r2SCAN run on La2Cu3Zn4Ga (space group P-4m2, #115) finished: ε′(633 nm) = -12, dielectric loss factor ε″ at 633 nm wavelength = 16
r2SCAN run on La4IrCu (space group P21/m, #11) finished: crystal density = 7.55 g/cm3
r2SCAN run on Sc2AsS(10-11) (space group R-3m, #166), a half layer of S termination above Sc finished: E_vac − E_F = 3.8 eV
HSE06+SOC run on IrBiP (space group P21/c, #14) finished: σ/τ (undoped, 300 K) = 0.00065 ×10¹⁸ per Ω m s, σ/τ (undoped, 600 K) = 0.13 ×10¹⁸ per Ω m s, σ/τ (undoped, 900 K) = 0.93 ×10¹⁸ per Ω m s
r2SCAN run on La2In3Sn3 (space group Pmmm, #47) (remark: metallic, and in good metals electrons carry most of the heat) finished: ratio of bulk modulus to shear modulus = 2.20, longitudinal acoustic velocity = 3.52 km/s, S-wave velocity V_S = 1.87 km/s, average sound velocity = 2.09 km/s, T_Debye = 206 K, minimum lattice thermal conductivity κ_min = 0.44 W/(m K)
r²SCAN+rVV10 run on Pa-3 PtAs2(110) on F-43m LiAlGe(110) finished: work of separation W_sep = 1.96 J/m², minimum distance across the interface d_min = 2.47 Å, interface dipole barrier = 1.11 eV
r2SCAN run on Sn4S6SeTe (space group R3m, #160), shear strain of +3.6% between the [11-20] and [0001] directions finished: calculated lowest direct bandgap = 0.460 eV
r2SCAN run on BaRh2Zn5 (space group Immm, #71) finished: ρ × λ (worst axis) = 25.9 ×10⁻¹⁶ Ω m²
PBEsol run on LaMnSbO6(11-20) (space group P312, #149), 7.7 Å thick film finished: E_surf = 1.3 J/m²
HSE06 run on YbRuIn2 (space group Cmcm, #63), with the lattice vectors of YbNiIn2 finished: average DOS within approximately ±0.2 eV of the Fermi level = 0.567 states/eV per atom
SevenNet-0 (machine-learned potential) run on NaLaHgBr6 (space group P312), at 1 GPa finished: lowest optical phonon frequency at Γ (imaginary shown as negative) = 28.56 1/cm
HSE06 run on Pd8Zn2Se (space group P4/mmm, #123), neutral Se vacancy (VSe), periodic cell with 44 atoms finished: average DOS within approximately ±0.4 eV of the Fermi level = 0.541 states/eV per atom
r²SCAN shifted to the HSE06 gap run on TbHP4O12 (space group P21/c, #14) finished: refractive index at 589 nm for light polarized along b = 1.58, refractive index n at 29° from [100] (λ = 589 nm) = 1.59, n(589 nm) at 18° from c = 1.59
optB88-vdW run on RbCdYBr3Cl3 (space group P1, #1) (remark: doubtful: it relaxed to a cell whose proportions differ from the given one's by over 8%) finished: V/N = 34 Å³ per atom
r²SCAN+rVV10 run on Sc2Se3(001) (Fddd)/BaS(100) (Fm-3m) interface finished: work of separation W_sep = 0.593 J/m², minimum distance across the interface d_min = 2.56 Å, interface dipole barrier = 1.05 eV
r2SCAN run on CdMn2O4 (space group I41/amd, #141) finished: incompressibility = 130 GPa
r²SCAN+rVV10 run on RbLaSe2(0001) (R-3m)/RbNdSe2(0001) (R-3m) interface, coincidence cell 3 finished: work of separation W_sep = 1.11 J/m², minimum distance across the interface d_min = 3.44 Å, interface dipole barrier = -0.0252 eV
r²SCAN+U run on Cu3MnV4O14 (space group P1) finished: mean Bader atomic volume of copper = 10.9 Å^3, mean Bader atomic volume of manganese = 11.1 Å^3, mean Bader atomic volume of vanadium = 7.5 Å^3, mean Bader atomic volume of oxygen = 15.9 Å^3
OFR2 run on Co2Cu3NiAl6 (space group Pm, #6) finished: average DOS within approximately ±0.4 eV of the Fermi level = 0.386 states/eV per atom
PET-MAD-S 1.6+D3(BJ) (machine-learned potential) run on TeBiI (space group P3m1, #156) finished: formation enthalpy = -0.6 eV/atom [experiment: formation enthalpy -82.58 kJ/mol (298 K, EMF data of Aliev and Babanly 2008)]
HSE06 run on InAl3P3As (space group P3m1, #156), with the lattice vectors of InAl3P3Sb finished: lowest optical phonon frequency at Γ (imaginary shown as negative) = 62.21 1/cm
r²SCAN+rVV10 run on Mg2Al2Se5 (space group P-3m1), at 300 K finished: median group velocity of heat-carrying phonons along the direction of highest thermal conductivity = 1.9 km/s, median lifetime of heat-carrying phonons along the direction of highest thermal conductivity = 11 ps
r²SCAN+U run on CrVO4-type TiPO4(010) (space group Cmcm, #63), P termination above 2 O and 2 O finished: E_CBM − E_SS (lowest unoccupied surface state) = 1.15 eV, mean in-plane tensile surface stress = 1.5 N/m
r2SCAN run on Mg3Al2N4 (space group C2/c, #15), at 600 kelvin finished: ω at 50% κ_ph accumulation (100 nm grains) = 121 1/cm, ω at 90% κ_ph accumulation (100 nm grains) = 397 1/cm